Crystal, Space group, Case, Theory, Remark, Result, experiment
β-BiFeO3, Pnma, -, r2SCAN+U, -, minimum Fe–O interatomic distance 2.03 Å; minimum Bi–O interatomic distance 2.28 Å, -
Ga5Pd5La2, Pmmm, -, r2SCAN, -, ΔHf -0.81 eV atom⁻¹, -
ordered LaTe0.5Se0.25S0.25, P2/m, -, PBEsol, -, Debye characteristic temperature from elastic data 241.2 K, -
C8H19NO8, P-1, -, r2SCAN+rVV10 shifted to the HSE06 gap, -, long-wavelength refractive index 1.57; high-frequency dielectric constant 2.46; refractive index n (λ = 589 nm) 1.58; double refraction at long wavelengths 0.029; Δn at 589 nm 0.030; Vd 71, -
RuTa2KTe3, Pm, -, r2SCAN, -, "spin polarization P of the electric current (P < 0 for minority spin) 0.00 %; lowest Drude plasma frequency in any crystal direction 0.21 eV; ħω_p,max (r2SCAN) 1.19 eV; ρ × λ 180.1 10⁻¹⁶ Ω m²; ρλ along the best axis 68.2 10⁻¹⁶ Ω m²; root mean square Fermi velocity 1.73 10⁵ m/s", -
perovskite HfBaS3, -, -, r2SCAN, -, mean atoms-in-molecules (AIM) basin volume for Ba 25.2 Å3; mean atoms-in-molecules (AIM) basin volume for Hf 12.4 Å3; mean atoms-in-molecules (AIM) basin volume for S 28.2 Å3, -
Rb2SiSe3, C2/m, -, HSE06, -, calculated minimum vertical gap between the valence and conduction bands 3.04 eV; calculated band gap with SOC 2.92 eV, -
baddeleyite-type HfO2, -, N-Ti pair (N_O–Ti_Hf), HSE06, -, ε(-2/-3) − Ev 5.60 eV; Ec − ε(-2/-3) 0.08 eV, -
AuFe4Nb, F-43m, fixed ZrFe4Au cell, PBEsol, -, wavenumber of the lowest-lying optical phonon at the Brillouin zone centre (negative if imaginary) 122.9 1/cm, -
Nb2ZrN3, R32, -, r2SCAN+D3(BJ)-ATM, -, V/N 11.0 Å3/atom, -
In2Au4La, I4/mmm, -, PBEsol, -, D(E) averaged from about 0.2 eV below to about 0.2 eV above EF 0.319 states/eV per atom; Hill-averaged shear modulus GH 32.47 GPa; polycrystalline Young's modulus (Hill) 88.66 GPa; stiffness matrix element C11 185.0 GPa; stiffness matrix element C12 83.27 GPa; stiffness matrix element C13 70.99 GPa, -
SrB2ZrS3O3, P1, -, HSE06, without LO-TO splitting, highest-frequency Γ mode without LO–TO splitting 1257 1/cm, -
ZrRu2Si, Fm-3m, -, r2SCAN, -, cV(298 K) 0.283 kJ/(kg K), -
FeNb4S8, P63/mmc, -, r2SCAN, -, incompressibility 81 GPa, -
GaInZn3O6, R3m, -, HSE06, -, calculated electronic band gap 2.80 eV, "GaInZn3O6 (amorphous): optical gap 2.95 eV (298 K, nominal target composition, film Zn content differs, Tauc plot)"
Al6Ru5Ge, Immm, -, r2SCAN, -, Ru 4d PDOS at EF (states/eV/Ru atom) 0.25; Al 3p PDOS at EF (states/eV/Al atom) 0.076; Ge 4s PDOS at EF (states/eV/Ge atom) 0.038; Ge 4p PDOS at EF (states/eV/Ge atom) 0.29, -
Rb2Ac2ZrS6, C2/m, -, r2SCAN+rVV10, -, valence-band hole effective mass at an angle of 2° to a 2.6 m₀; hole effective mass along b 3.3 m₀; hole effective mass mh* at 2° from the (001) normal 9.2 m₀, -
Ca5Ba, P4/mmm, -, r2SCAN, -, cohesion energy 2.06 eV atom⁻¹; volumetric mass density 2.01 g/cm3, -
LiCl2, P-1, "Na substituting for Li, 1 in 8", HSE06, doubtful: it includes the strain energy of another functional's geometry, ΔE_sub 0.01 eV, -
IrCoV2Ge2, Pm, -, r2SCAN+SOC, -, energy separation of the spin-split valence bands 0.00 meV; spin splitting ΔCB 0.00 meV, -
Cu2PtMn, I4/mmm, "(100) facet, 3.7 Å slab", HSE06, doubtful, D(E) averaged from about 0.2 eV below to about 0.2 eV above EF 0.204 states/eV per atom; spin polarization P close to the Fermi level 27.79 %, -
SnV4C2Sb, P-6m2, 121Sb Mössbauer resonance, r2SCAN, -, chemical isomer shift of antimony with respect to InSb -0.06 mm/s; Sb quadrupole coupling constant 11.26 mm/s; principal component of the electric field gradient at the antimony site -25.7 ×10²¹ V/m²; Sb-site field-gradient asymmetry parameter 0.00, -
AlZn4Ni15, P4/mmm, -, r2SCAN, -, mean Bader effective charge QB of Ni -0.22 e; mean Bader effective charge QB of Zn 0.32 e; mean Bader effective charge QB of Al 2.06 e, -
AgAl3As2Se2, P-4m2, -, PBEsol, -, ΔHf -0.49 eV atom⁻¹, -
ZrPt2Zn, Fm-3m, -, r2SCAN, -, Zr 4d PDOS at EF (states/eV/Zr atom) 0.68; Pt 5d PDOS at EF (states/eV/Pt atom) 0.31; Zn 3d PDOS at EF (states/eV/Zn atom) 0.006, -
Ba2Cu2GaF12, P-1, at 300 K, r2SCAN, -, frequency below which phonons contribute 50% of κL in 100 nm grains 52 1/cm; frequency below which phonons contribute 90% of κL in 100 nm grains 232 1/cm, -
GeSi3C3Sn, Pmm2, -, SCAN, -, D(E) averaged from about 0.2 eV below to about 0.2 eV above EF 0.162 states/eV per atom, -
ZnGa2GeN4, I-42m, -, an optimally tuned hybrid with spin-orbit coupling, -, calculated electronic band gap 3.22 eV, "ZnGa2GeN4 (alloy, P63mc): band gap 3.02 eV"
KGaI2, Cm, -, r2SCAN+rVV10, -, minimum Ga–I interatomic distance 3.06 Å; minimum K–I interatomic distance 3.40 Å, -
Na2BiAtO6, P21/c, -, r2SCAN, -, mean atoms-in-molecules (AIM) basin volume for Na 8.2 Å3; mean atoms-in-molecules (AIM) basin volume for Bi 12.9 Å3; mean atoms-in-molecules (AIM) basin volume for At 14.1 Å3; mean atoms-in-molecules (AIM) basin volume for O 15.0 Å3, -
GaCuZr, P63/mmc, -, PBEsol, -, D(E) averaged from about 0.4 eV below to about 0.4 eV above EF 0.709 states/eV per atom, -
CuTbCaSe2S, Cmcm, -, r2SCAN, 4f levels left out, distance to the convex hull 4 meV per atom; volumetric mass density 5.65 g/cm3, -